Calculated properties

The (301) surface of Rh2B in P42/mnm was studied in r2SCAN meta-GGA (remark: perhaps lowered by a distortion), where its specific surface energy equals 1.95 J m-2.

MgTaCu4 in F-43m was studied in SevenNet-l3i5 (machine-learned potential), where its longitudinal sound velocity vl (polycrystalline) equals 4.676 km s⁻¹, its speed of sound (shear waves, polycrystal) equals 2.358 km s⁻¹ and its elastic-constant Debye temperature TD equals 328.0 K.

Within r2SCAN meta-GGA, wurtzite HgSe in P63mc is found to have a mean atomic volume of 29.6 Å³ per atom. Experiment gives HgSe (F-43m) a volume of 28.15 Å³/atom (diffraction).

Within r2SCAN+rVV10, K5CuSb2 in R-3m is found to have a band gap pressure coefficient of 208 meV/GPa, a calculated band-gap deformation potential dE_g/d ln V of -3.86 eV, a calculated volume deformation potential of the minimum direct band gap of -4.14 eV and an incompressibility K of 18.5 GPa.

Within G0W0@r2SCAN, SnSi3O8 in P3221 (gap: G0W0) is found to have a minimum vertical gap from one-shot GW before the excitonic correction of 7.33 eV.

Within r2SCAN meta-GGA, Pt6ZnBi in P4/mmm is found to have a bulk modulus B0 of 206 GPa.

TiVZn2 in P4/mmm was studied in r2SCAN with spin–orbit coupling, where its orbital magnetic moment of titanium with spins along [110] equals -0.001 Bohr magnetons and its orbital magnetic moment of vanadium with spins along [110] equals -0.023 Bohr magnetons.

Within r2SCAN meta-GGA, Ba2CaPt2 in P4/mbm is found to have a Ba-5d N(EF) per eV per Ba atom of 0.23, a Ca-3d N(EF) per eV per Ca atom of 0.19 and a Pt-5d N(EF) per eV per Pt atom of 0.047.

Al2SnS in I-42d was studied in r2SCAN meta-GGA, where its calculated minimum direct band gap equals 1.629 eV.

alpha-TiO was studied in r2SCAN+U (remark: may be too low, without LO-TO splitting), where its highest lattice vibrational frequency equals 595 1/cm.

Within r2SCAN+rVV10 with HSE06 band edges, Sn_As in As2SeS2 in P21/c (site 4e at 0.29 0.67 0.98) is found to have a (+1/0) CTL above the VBM of 0.31 eV, a (+1/0) CTL below the CBM of 1.48 eV, a (0/−1) CTL above the VBM of 0.75 eV and a (0/−1) CTL below the CBM of 1.04 eV.

Ti2FeIr in Fm-3m was studied in r2SCAN meta-GGA, where its mean atomic volume equals 14.2 Å³ per atom.

Pt(111) on VN(001) (rock salt structure) was studied in r2SCAN+rVV10, where its interfacial work of separation equals 2.41 J m-2, its work of adhesion (limited to the metal's work of cohesion) equals 2.41 J m-2, its equilibrium contact angle equals 81 deg and its equilibrium interface separation deq equals 2.04 angstrom.

Within HSE06+D3(BJ), Pt2PdSe6 in P-31m (+0.75% shear strain between [11-20] and [1-100]) is found to have a calculated E_gap of 0.00 eV.

Within r2SCAN meta-GGA, BeSn4SSe4 in R3m (on the lattice of BeZn4SSe4) is found to have an electronic DOS in a window of about ±0.2 eV centered on the Fermi energy of 0.376 states/eV per atom.

Ge2S3 in R-3 (+2% uniaxial strain along [0001]) was studied in rVV10, where its softest optical mode frequency at q = 0 (negative if unstable) equals 70.95 1/cm.

Sc7V9O24 in P1 was studied in r2SCAN+U, where its energy above the convex hull equals 13 meV atom⁻¹ and its ρ_calc equals 4.35 g/cm^3.

Within r2SCAN shifted to the HSE06 gap, Cs2Cu2CrS4 in P42/mcm is found to have a calculated onset energy in excess of the band gap Eg of 0.48 eV, a direct optical absorption onset E_onset at 10 μm⁻¹ of 1.93 eV, a linear absorption coefficient (direct transitions, 589 nm) of 13 per μm and an ideal solar cell efficiency for a 0.5 μm thick absorber with direct absorption only of 18.1 %.

Within r2SCAN+rVV10, a film of tetragonal LaOCl(001) on cubic InP(100) is found to have an interfacial work of separation of 0.619 J m-2, a shortest nearest-neighbour distance across the interface of 2.82 angstrom and an interface dipole of 0.126 eV.

Within HSE06 with spin–orbit coupling, electron transport in AgAuTeSe3 in P21/m is found to have a peak τ-scaled power factor σS²/τ at 300 K under the constraint abs(S) ≥ 100 μV K⁻¹ of 3.1 ×10¹⁰ W/(m K² s) and a peak τ-scaled power factor σS²/τ at 600 K under the constraint abs(S) ≥ 100 μV K⁻¹ of 26 ×10¹⁰ W/(m K² s).

Within r2SCAN+U and HSE06, CrHPO3·2H2O in P212121 is found to have a static dielectric constant ε0 of 4.8.

La3Sc5O12 in Ia-3d was studied in r2SCAN meta-GGA, where its electronic dielectric constant equals 4.10, its ionic contribution to the dielectric constant equals 13.2, its refractive index (RI) equals 2.03, its double refraction equals 0.000, its reflectivity below the band gap equals 0.115 and its electronic polarizability equals 34.6 Å³ per formula unit.

Sr2Sn in Fm-3m was studied in DFT-LDA, where its bulk modulus B0 equals 30 GPa.

Pd4PtCu7 in P-3m1 was studied in r2SCAN meta-GGA, where its D(EF) equals 0.42 per eV per atom.